DFT results

Formula  Space group  Case  Theory  Remark  Result  lab value
BaLaTi2S5  P4/mmm  -  r²SCAN  -  density 4.436 g/cc; nearest-neighbor distance averaged over all atoms 2.552 angstrom; lattice constant a 4.777 angstrom; lattice constant c 8.731 angstrom; mean distance d_avg of the 2 nearest atoms from the S site 2.385 angstrom  -
Zr5Co2Ni  I4/mcm  -  r²SCAN  -  density of states at the Fermi energy 1.10 per eV per atom  -
Rb2TlCaCl5  P4/mmm  -  r2SCAN+rVV10  -  energy separation between the two highest valence bands 0.54 eV  -
CI3F3Si  C2/m  at 3 GPa  HSE06+BSE  -  electron–hole binding energy of the lowest direct excitonic state 0.974 eV; refractive index n at 589 nm with electron-hole interaction 2.037  -
zinc blende magnesium sulphide  -  -  r2SCAN+rVV10  -  bulk modulus B_0 61 GPa  MgS (Fm-3m): bulk modulus 78.9 GPa (powder, high-pressure equation of state)
Sc8Ga2Al  Immm  -  r²SCAN  -  ρλ along the worst axis 74.4 ×10⁻¹⁶ Ω m²  -
Na4CaPd15  P4/mmm  H_{i}  BEEF-vdW  in a cell of 40 atoms  binding energy of an extra hydrogen atom to the host lattice 0.27 eV; relaxation volume of one H interstitial 1.6 Å3  -
WNi2  I4/mmm  on the lattice of NbNi2  HSE  -  near-Fermi-level density of states (DOS, window half-width ≈ 0.2 eV) 0.208 states/eV per atom; Fermi velocity averaged over the Fermi surface 3.354 10⁵ m/s; arithmetic mean of the Voigt and Reuss shear moduli 77.52 GPa; E_VRH 206.9 GPa; c11 251.0 GPa; c12 213.6 GPa  -